First-principles data

1. LiMo2Te4F [#194]: hybrid DFT (HSE06) computed direct gap E_g^dir 1.61 eV
2. KWF7 [#63]: hybrid DFT (HSE06) computed direct gap E_g^dir 6.15 eV
3. BiMn2O2(PO4) [#36]: r²SCAN+U computed direct gap E_g^dir 2.60 eV
4. CaH(NH2) [#62]: DFT (r2SCAN) computed direct gap E_g^dir 4.25 eV
5. ordered Se4I0.5Br0.5 [#1]: hybrid DFT (HSE06) computed direct gap E_g^dir 1.63 eV
6. NdZnAsO [#129]: hybrid DFT (HSE06) (remark: 4f levels left out) computed direct gap E_g^dir 1.50 eV; vs experiment: band gap 1.9 eV (optical)
7. Zn10As2S13 [#8]: hybrid DFT (HSE06) computed direct gap E_g^dir 2.42 eV
8. ZrCl4 [#141]: r²SCAN+D4 computed direct gap E_g^dir 2.99 eV
9. LaOI [#129]: hybrid DFT (HSE06) computed direct gap E_g^dir 4.64 eV; vs experiment: optical gap 4.82 eV (powder, diffuse reflectance edge)
10. TlCaF3 [#74]: hybrid DFT (HSE06) computed direct gap E_g^dir 5.27 eV, bandgap calculated with spin–orbit coupling (SOC) 5.07 eV
11. Mg4Mn2TiO8 [#139]: hybrid DFT (HSE06) computed direct gap E_g^dir 3.25 eV, volumetric mass density 4.04 g/cm^3
12. Cs2KAgF6 double perovskite: DFT (PBE) computed direct gap E_g^dir 0.91 eV
13. KCa(CO3)F [#187]: hybrid DFT (HSE06) computed direct gap E_g^dir 6.09 eV, volumetric mass density 2.59 g/cm^3, decomposition energy (negative if stable) -7 meV/atom
14. K3Lu(BO3)2 [#164]: DFT (r2SCAN) computed direct gap E_g^dir 3.50 eV
15. RbBi2Br7 [P-1]: hybrid DFT (HSE06) computed direct gap E_g^dir 3.74 eV
16. Na2LiAlAs2 [#72]: hybrid DFT (HSE06) computed direct gap E_g^dir 2.28 eV
17. SiH3(NH2) [#36]: hybrid DFT (HSE06) computed direct gap E_g^dir 6.07 eV
18. CsPb2BiF8 [#164]: hybrid DFT (HSE06) computed direct gap E_g^dir 5.37 eV, volumetric mass density 6.44 g/cm^3, decomposition energy (negative if stable) 56 meV/atom
19. FeAl2VO6 [#146]: DFT (r2SCAN) computed direct gap E_g^dir 0.54 eV
20. HgH2PO4 [#2]: HSE06+D3 computed direct gap E_g^dir 4.58 eV, volumetric mass density 4.84 g/cm^3, decomposition energy (negative if stable) 12 meV/atom; vs experiment: HgH2PO4 (P21/c): density 4.7 g/cm³ (single crystal)
21. CaMg5Sb4 [#119]: hybrid DFT (HSE06) computed direct gap E_g^dir 1.39 eV
22. Cs3Mo2F9 [#160]: DFT (r2SCAN) computed direct gap E_g^dir 2.65 eV
23. AlSbO4 [#113]: hybrid DFT (HSE06) computed direct gap E_g^dir 3.66 eV
24. LiBaCl3 [#167]: hybrid DFT (HSE06) computed direct gap E_g^dir 6.23 eV